Computed values

| formula | space group | system | method | remark | result | experiment |
|---|---|---|---|---|---|---|
| C₂TaTi | R3̄m, #166 | - | r2SCAN+DMFT at 600 K with a fixed double counting, paramagnetic | - | paramagnet's gap by DMFT 0.0 eV; mass enhancement by DMFT 1.00; electronic heat capacity coefficient γ by DMFT, per formula unit 2.8 mJ/(mol K²); largest instantaneous local moment along one axis by DMFT 1.48 μB; paramagnet's largest lasting local moment along one axis by DMFT 0.00 μB | - |
| H₂₇N₈Na₂P₃ | P2₁/m, #11 | - | r2SCAN+rVV10 | - | electron density of states mass 1.4 m_e; effective density of conduction states at 300 K 3.9e+19 per cm³; distance to the next conduction band 0.15 eV; hole mass 4.3 m_e; hole density of states mass 6.7 m_e; effective density of valence states at 300 K 4.3e+20 per cm³ | - |
| β-gallium oxide | - | Zn_Ga–Zn_Ga complex | HSE | - | transition level above valence band (0/-1) 1.33 eV; transition level below conduction band (0/-1) 2.86 eV; transition level above valence band (-1/-2) 1.71 eV; transition level below conduction band (-1/-2) 2.48 eV | - |
| β′-molybdenum trioxide | - | at 600 K | r²SCAN | - | median free path (heat carriers) 2.9 nm; median speed (heat carriers) 3.1 km/s; median lifetime (heat carriers) 0.95 ps | - |
| h-MgO | P63/mmc | at 8 GPa | GGA-PBEsol | - | lowest optical phonon at the zone centre (negative if imaginary) 296.8 cm⁻¹; mean lattice thermal conductivity at 300 K 96.17 W/(m K); lattice thermal conductivity across the c axis at 300 K 67.09 W/(m K); lattice thermal conductivity along the c axis at 300 K 154.3 W/(m K); mean lattice thermal conductivity at 300 K with a single isotope of each element 104.6 W/(m K) | MgO (Fm-3m) at ambient pressure: thermal conductivity = 38 W/(m K) (polycrystal, 311 K, spectroscopically pure), thermal conductivity = 53 W/(m K) (300 K, time-domain thermoreflectance); MgO (cubic, Fm-3m) at ambient pressure: thermal conductivity = 36 W/(m K) |
| BaIn₆Ir | P4/mmm, #123 | - | r²SCAN | - | reflectance (450 nm) 60 %; reflectance (550 nm) 55 %; reflectance (633 nm) 54 %; reflectance (650 nm) 53 % | - |
| Cu₃Mn | Pm3̄m, #221 | - | r²SCAN | not the ground state | density 8.181 g/cm³; mean distance to the nearest neighbour 2.602 Å; lattice constant a 3.680 Å; mean distance from the Cu site to its 12 nearest neighbours 2.602 Å | - |
| Zr4N | Cmce | - | r²SCAN | - | nearest neighbours (Zr–N) 2.24 Å | - |
| N₂WY | Pnma, #62 | - | r²SCAN | - | reflectance (450 nm) 36 %; reflectance (550 nm) 33 %; reflectance (633 nm) 34 %; reflectance (650 nm) 35 % | - |
| cubic ZrO2 | Fm-3m | - | DFT-LDA | doubtful: it includes the strain energy of another functional's geometry | energy relative to the Pbcn structure -30.47 meV/atom | - |
| lithiated spinel LiO₂Ti | - | - | r2SCAN, from the optical spectrum | - | plasma energy of the free electrons 1.35 eV | - |
| Al₅C₃N | P6₃mc, #186 | N 1s | HSE | - | binding energy from the valence band top 396.07 eV | - |
| Zr₂Ni (101) (I4/mcm)/MoS₂ (0001) (P6₃/mmc) interface | - | - | r2SCAN+rVV10 with HSE06 band edges | this method failed a lab check: a barrier's change between two metals on one substrate | electron barrier 0.615 eV; hole barrier 0.831 eV | - |
| CuAu-I ordered InGaAs2 | P-4m2 | at 600 K | r2SCAN+rVV10 | - | median free path (heat carriers) 100 nm; median speed (heat carriers) 2.3 km/s; median lifetime (heat carriers) 42 ps | - |
| Y2Sc3Rh2 | C2/m | (001) surface, ending in half a plane of Sc over Y | r²SCAN | - | surface energy 1.19 J/m² | - |
| CrK₃MnO₈ | R3m, #160 | F_O defect, site 3a at 0 0 0.87 | HSE | further charges may be stable | transition level above valence band (+1/0) 1.32 eV; transition level below conduction band (+1/0) 0.73 eV | - |